crystal; symmetry; system; experiment; functional; remark; result
sodium aluminum telluride (Na3AlTe3); No. 62; -; Na3AlTe3 (P21/c): volume = 31.50 Å³/atom (diffraction); r2SCAN+rVV10; -; mean atomic volume 29.2 Å³/atom
YAsO3; P21/m; -; -; r2SCAN shifted to the HSE06 gap; -; "n(0) 2.12; high-frequency dielectric constant 4.48; refractive index at a wavelength of 589 nm 2.17; optical anisotropy Δn in the long-wavelength limit 0.064; Δn(589 nm) 0.073; Abbe number V_d 27"
AsIn3S3; No. 8; 300 K; -; r2SCAN+rVV10; -; "median group velocity of heat-carrying phonons along the direction of lowest thermal conductivity 1.1 km s⁻¹; median lifetime of heat-carrying phonons along the direction of lowest thermal conductivity 24 ps"
TiV2Se4; C2/m; -; -; r²SCAN; may be too low, without LO-TO splitting; highest phonon frequency ω_max 269 1/cm
zirconium chromium silicide (ZrCrSi2); No. 71; -; -; r²SCAN; -; ρλ along the worst axis 41.0 ×10⁻¹⁶ Ω m²
intermetallic Fe3Ni; No. 166; -; -; r²SCAN; -; bulk modulus B_0 189 GPa
AlIn2NP2; No. 156; -; -; PBEsol; without LO-TO splitting; maximum zone-center phonon frequency (no LO-TO splitting) 673 1/cm
L21 GeRu2V; -; -; -; r²SCAN; -; "bare plasma frequency ω_pl 2.54 eV; √⟨v_F²⟩ 2.20 ×10⁵ m/s; figure of merit ρ_0λ 17.9 ×10⁻¹⁶ Ω m²; transport spin polarization P_t 94 %"
gold aluminum chromium sulfide (AuAlCr4S8); No. 216; -; -; r²SCAN; without LO-TO splitting; maximum zone-center phonon frequency (no LO-TO splitting) 410 1/cm
iron bismuth telluride (FeBiTe); No. 14; -; -; revTPSS; doubtful: it includes the strain energy of another functional's geometry; formation energy per atom -0.02 eV/atom
BiInAl2S6; C2/c; -; -; r²SCAN; -; "energy above the convex hull 35 meV/atom; energy of cohesion 3.85 eV/atom; D_calc 4.10 g/cc; ΔH_f (incl. SOC) -0.854 eV/atom"
NaTl(BF4)2; P-3; -; -; r²SCAN; -; "DOS effective mass m_d* of the conduction band 0.95 m₀; conduction-band effective DOS at 300 K 2.3e+19 cm⁻³; ΔE to next CB 1.21 eV; effective mass (holes) 7.4 m₀; hole density-of-states effective mass 14 m₀; valence-band effective DOS at 300 K 1.2e+21 cm⁻³"